compound, symmetry, case, theory, remark, result, experimental value
rock-salt SrTe, Fm-3m, -, r2SCAN+rVV10, -, density 4.83 g/cm³; energy above competing phases -338 meV/atom; cohesive energy 4.26 eV/atom, "density 4.83 g/cm³ (rock-salt), cohesive energy 660 kJ/mol (heats of formation)"
Li3Cr3V4O10, C2/m, -, r2SCAN+U, -, density 4.85 g/cm³, -
Ti2Ag, I4/mmm, -, LAK, -, theoretical band gap 0.0 eV, -
NaInSe2, R-3m, -, PBE0@PBE, -, theoretical smallest direct gap 2.738 eV, -
YAu2Sn, Fm-3m, -, PBEsol, -, density 12.03 g/cm³; mean distance to the nearest neighbour 2.999 Å; lattice constant a 6.926 Å; mean distance from the Au site to its 8 nearest neighbours 2.999 Å, -
alpha-Zr, P6_3/mmc, at 2 GPa, r²SCAN, without LO-TO splitting, top optical phonon 154 cm-1, -
Cs2AgSbCl6 double perovskite, Fm-3m, +1.2% biaxial strain in the (111) plane, CHGNet 0.3.0 (machine-learned potential), -, volume 32 Å³/atom, "unstrained Cs2AgSbCl6 (Fm-3m): volume 30.32 Å³/atom (213 K, diffraction)"
NaAgGa2O4, I-4, -, r2SCANh, -, theoretical least direct gap 2.58 eV; density 5.27 g/cm³; energy above competing phases 42 meV/atom, -
SrPd5, P6/mmm, on the lattice of SrAg5, PBEsol, -, density of states within about 0.2 eV of the Fermi level 1.123 states/eV per atom, -
hexagonal-diamond Ge, -, -, HSE06, -, theoretical smallest direct gap 0.311 eV, -
CuCl, F-43m, no spin, r²SCAN, -, theoretical least direct gap 0.26 eV, "CuCl (zincblende, F-43m): band gap 3.4 eV"
K2Pd3O4, Fddd, -, r2SCAN+rVV10, -, net moment 0.0 μB/atom, -
LaRe4Al8, I4/mmm, pH: 7, "a Pourbaix diagram (r2SCAN, with tabulated energies of ions and oxides)", -, driving force to decompose in water at pH 7 and 0 V 2.90 eV per atom; share of its atoms other than O and H that dissolve or leave as gas at pH 7 and 0 V 8 %, -
BeMo2O2(P2O7)2, P-42_1c, -, r2SCAN+U, -, energy of formation -2.3 eV/atom, -
TlBAs2, I-42d, -, a fit to the RPA's screening (on r2SCAN's bands), -, inverse range of the screening 1.24 Å⁻¹, -
FeRuZnSi, I-4m2, -, r²SCAN, -, theoretical band gap 0.0 eV, -